Calculated properties

Crystal  Space group  System  Theory  Remark  Result  expt.
HfMo2  Fd-3m, cubic  -  rVV10  -  formation energy from the elements -0.14 eV atom⁻¹  formation enthalpy -0.06633 eV/atom (powder, high-temperature direct synthesis calorimetry)
2H-MoS2  P6_3/mmc, hexagonal  sulfur vacancy neighboring a phosphorus dopant on a sulfur site  HSE06  -  (0/-1) thermodynamic transition level above the valence band edge 0.12 eV; (0/-1) thermodynamic transition level below the conduction band edge 1.31 eV  -
double perovskite LiLa2NbO6  -  -  r2SCAN  -  shortest bond length from La to its first coordination sphere 2.387 Å; largest La–ligand distance in the first coordination shell 2.824 Å  -
K4NaMn3Br12  Im-3m, cubic  -  r²SCAN+U+rVV10  -  volume per atom 30.1 A^3/atom  -
glassy In5Ge9Sb23Se63 (at.%)  -  -  r²SCAN+rVV10  a learned potential made the glass  specific heat capacity in the harmonic approximation at 100 K 0.203 kJ/(kg K); specific heat capacity in the harmonic approximation at 150 K 0.237 kJ/(kg K); specific heat capacity in the harmonic approximation at 200 K 0.252 kJ/(kg K); specific heat capacity in the harmonic approximation at 250 K 0.261 kJ/(kg K); specific heat capacity in the harmonic approximation at 300 K 0.265 kJ/(kg K); specific heat capacity in the harmonic approximation at 400 K 0.270 kJ/(kg K)  -
single-layer SnS contacted by Ta(110)  -  -  r²SCAN+rVV10  the sheet didn't stay whole  unrelaxed interfacial cleavage energy 5.104 J/m^2; WF of the contact 4.967 eV; vacuum level with the sheet relative to that without it -0.487 eV  -
Sc6Co5Rh  Cmmm, orthorhombic  -  r²SCAN + SOC  -  Rh orbital moment for magnetization along the b axis 0.006 Bohr magnetons; rhodium orbital moment m_orb for S ∥ a 0.006 Bohr magnetons  -
Sr2Ni4InSn3  P-4m2, tetragonal  -  r2SCAN  -  interband contribution to ε2 at 3 eV 7.0; interband contribution to ε2 at 5 eV 5.5  -
Ag4CuIn5  P3m1, trigonal  -  PET-OMat-S (machine-learned potential)  without LO-TO splitting  top zone-centre optical mode 171 cm⁻¹  -
L12 TiPd3  Pm-3m  -1% biaxial strain in the (001) plane  r2SCAN  -  lowest optical phonon frequency at Γ (imaginary shown as negative) 133.8 cm⁻¹  -
InGeTe3  R-3, rhombohedral  wavelength: 980, thickness: 1500, diameter: 20, bias: 2, gap: HSE06, bands: hse06  HSE06, with r²SCAN's spin-orbit correction  -  calculated absorber energy bandgap (Eg) in the photodiode 0.99 eV  -
V2Ni3Pd2  C2/m, monoclinic  -  r2SCAN  -  g(EF) 0.68 per eV per atom  -
orthorhombic SrZrO3(101) on a cubic Si(100) substrate  -  -  r²SCAN+rVV10 with HSE06 band edges  -  VBM of the film relative to the substrate -3.43 eV; CBM of the film relative to the substrate 0.760 eV  -
TaSe2  R-3m, rhombohedral  -  LDA  -  average DOS within approximately ±0.2 eV of the Fermi level 0.563 states/eV per atom; average Fermi velocity 4.814 10⁵ m/s  -
C14H12Cl2N2O  P-1, triclinic  -  r²SCAN+rVV10  -  E_above_hull 305 meV/atom; cohesive energy of the solid 4.96 eV atom⁻¹; D_calc 1.52 g cm⁻³  -
β-CuAlCl4  -  -  r²SCAN+rVV10 and r²SCAN  -  max. longitudinal piezo coefficient e 0.18 C m⁻²; maximum longitudinal piezoelectric coefficient d33* 6.4 pC/N; max. shear d coefficient 12.3 pC/N; hydrostatic piezoelectric strain coefficient (magnitude) 2.2 pC/N; effective g33 along the optimum direction 153 mV m/N; maximum piezoelectric coupling k² for the thickness mode 2.1 %  -
double perovskite Ba2YSbO6  Fm-3m, cubic  negative charge carriers (e⁻)  r²SCAN + SOC  -  maximum power factor per unit relaxation time (PF/τ) at 300 K 8.8 ×10¹⁰ W/(m K² s); maximum power factor per unit relaxation time (PF/τ) at 600 K 28 ×10¹⁰ W/(m K² s); maximum power factor per unit relaxation time (PF/τ) at 900 K 50 ×10¹⁰ W/(m K² s)  -
VO(AsO4)  P2_1/c, monoclinic  at a temperature of 600 K  r²SCAN+rVV10  -  median phonon mean free path for heat conduction 13 nm; median group velocity of heat-carrying phonons 2.8 km s⁻¹; median lifetime of the phonons responsible for heat conduction 3.7 ps  -
Cs2TeI4Cl2  I4/mmm, tetragonal  -  r²SCAN+rVV10  -  centroid of the occupied I 5p PDOS (E_VBM = 0) -1.37 eV; chlorine 3p occupation number per atom 5.5; centroid of the occupied Cl 3p PDOS (E_VBM = 0) -2.33 eV  -
Zn2TeS  Cm, monoclinic  tellurium vacancy, lattice site 2a (0.43 0 0.79), growth environment most favourable for its incorporation  r²SCAN with HSE06 band edges  further charges may be stable  ΔHf (EF = E_VBM + Eg/2) 2.19 eV  -
Ca3GaAs3  Cmce, orthorhombic  -  r²SCAN+rVV10  -  formation energy from the elements -1.19 eV atom⁻¹  -
Rh4Ge3Si  Pm, monoclinic  -  r2SCAN  -  G 70.0 GPa; Young's modulus 185 GPa; negative ratio of transverse to axial strain 0.33; D_calc 9.27 g cm⁻³; K 165 GPa; elastic anisotropy index Aᵁ 2.0  -
VNiZn  Pmmn, orthorhombic  -  r²SCAN + SOC  -  vanadium orbital moment m_orb for S ∥ a -0.004 Bohr magnetons; V orbital moment for magnetization along the b axis -0.002 Bohr magnetons  -
AgSb  Cmcm, orthorhombic  -  MACE-MPA-0 (machine-learned potential)  -  volume per atom 23.5 A^3/atom  -